First-principles data

CaLa₂HfO₆ [R3] by DFT (r2SCAN) → gap slope with pressure 27.1 meV/GPa, calculated gap slope with log volume -2.87 eV, calculated least direct gap slope with log volume -1.56 eV, hydrostatic bulk modulus 106 GPa
MgCuAgZn₆ [Cm], (010) in-plane biaxial strain of +1.5%, no out-of-plane cell relaxation by DFT (r2SCAN) → density of states within about 0.2 eV of the Fermi level 0.259 states/eV per atom, energy relative to the unstrained cell 3.993 meV/atom, mean in-plane stress, positive in tension 2.779 GPa
ilmenite-type CuVO₃ [R-3], antimony replacing copper, 1/8 substitution by AM05 → net spin moment of the cell 2 μB, largest spin moment on one atom 0.833 μB
La₂Cu₂AlInGa₄ [Pmm2], same cell size and shape as La₂Au₂AlInGa₄ by DFT (PBEsol) → bulk modulus 60 GPa
La₂Pd₅Ga₅ [Pmmm] by DFT (r2SCAN) → interband ε2 (3 eV) 9.0, interband ε2 (5 eV) 8.2
Cu₂HgGeTeS₃ [Cm] by hybrid DFT (HSE06) → calculated band gap 0.85 eV
SiH₃Br [Cmc2₁], under 4 GPa by evGW@r2SCAN → calculated band gap 7.39 eV
Ba2LuBiO6 [C2/m], Si substituting for Bi, 1 in 4 by hybrid DFT (HSE06) → substitution energy -2.72 eV
Ti₄NiC₂(001) surface [Cmcm], top layer Ti, then C and, on the other side, top layer TiNi, then Ti by DFT (r2SCAN) → mean surface energy 2.44 J/m², mean tensile surface stress averaged over directions 2.3 N/m
C₁₀H₄S₄ [C222₁] by r2SCAN+rVV10 shifted to the HSE06 gap → refractive index at 589 nm (along a) 2.01, refractive index at 589 nm (along b) 2.26, refractive index at 589 nm (along c) 2.11
CuO [I4₁/acd] by r2SCAN+U → volume 9.7 Å³ per atom [measured: CuO (C2/c): volume 9.85 Å³/atom (diffraction)]
Na₄La₃AcSe₈ [R-3m] by r2SCAN+rVV10 → mean Bader charge (Na) 0.86 e, mean Bader charge (La) 1.85 e, mean Bader charge (Ac) 1.98 e, mean Bader charge (Se) -1.37 e
BaGaSi [P-6m2], same cell size and shape as BaCuSi by HSE12 → density of states within about 0.2 eV of the Fermi level 0.320 states/eV per atom, mean Fermi velocity 6.478 10⁵ m/s
Li₄AlSbO₆ [C2] by DFT (r2SCAN) → energy above hull 0.0 meV/atom, cohesive energy 4.81 eV/atom, density 4.25 g/cm³, formation energy with spin-orbit coupling -2.344 eV/atom
SrB₂S₄(01-15) surface [R-3], top layer a half-occupied layer of S, then 2 S and B by DFT (r2SCAN) → surface energy 0.23 J/m²
diopside (CaMgSi2O6) [C2/c], Mn on Mg's site by r2SCAN with HSE06 band edges → zero phonon line (electron capture at charge +1) 4.08 eV, relaxation energy (electron capture at charge +1) 1.41 eV, mean phonon energy (electron capture at charge +1) 84 meV, lower bound on the Huang Rhys factor (electron capture at charge +1) 16.8, classical barrier to nonradiative capture (electron capture at charge +1) 1.26 eV, emission peak if radiative (electron capture at charge +1) 2.67 eV
Na2CoTeO6 [R3], neutral O vacancy by r2SCAN+U → change of the net moment by a vacancy 2 μB
Sc₃O₂N [Immm] by DFT (r2SCAN) → unscreened plasma energy of free electrons 6.07 eV, least unscreened plasma energy over polarisations 5.24 eV, lowest plasmon 3.08 eV, width of clear window above plasmon 1.20 eV, plasmonic quality −ε1/ε2 at 633 nm 4.2, sunlight absorbed by an opaque piece 20 %
glassy Zr₃₀.₈Y₃O₆₆.₂ by r2SCAN+rVV10 (remark: a learned potential made the glass) → Cahill-Pohl minimum thermal conductivity at 300 K 1.1 W/(m K), Cahill-Pohl minimum thermal conductivity at high temperature 1.3 W/(m K), longitudinal speed of sound 6.21 km/s, transverse speed of sound 3.24 km/s
Li₅H₄F [R-3m] by hybrid DFT (HSE06) → calculated least direct gap 4.71 eV, calculated band gap with spin-orbit coupling 4.71 eV
1T-PdTe₂ by DFT (r2SCAN) → plasma energy 5.3 eV, root mean square Fermi speed 0.75 ×10⁶ m/s, states of both spins at Fermi level 0.49 per eV per atom, electron phonon coupling lambda 0.56, transport electron phonon coupling 0.59, phonon energy below which half of the transport coupling lies 10 meV [measured: plasma energy 4.5 eV (roughly, in the basal plane, at a low temperature, from the optical conductivity's spectral weight, on a single crystal), electron–phonon coupling constant 0.59 (polycrystal, by McMillan's formula, McMillan formula with mu* = 0.13)]
CaNiIn6 [P4/mmm] by DFT (r2SCAN) → shear modulus 24.8 GPa, Young's modulus 64.8 GPa, Poisson ratio 0.31, density 6.74 g/cm³, hydrostatic bulk modulus 56.3 GPa, universal anisotropy index 0.08
TeSe₂ [C2/m] by hybrid DFT (HSE06) → electronic permittivity 11.5, refractive index 3.39, birefringence 1.767, reflectance below the gap 0.296, electronic polarisability 17.9 Å³ per formula unit
LaFe₅Al₇ [Imm2] by DFT (r2SCAN) → mean Bader basin volume (La) 20.4 Å³, mean Bader basin volume (Fe) 17.2 Å³, mean Bader basin volume (Al) 13.0 Å³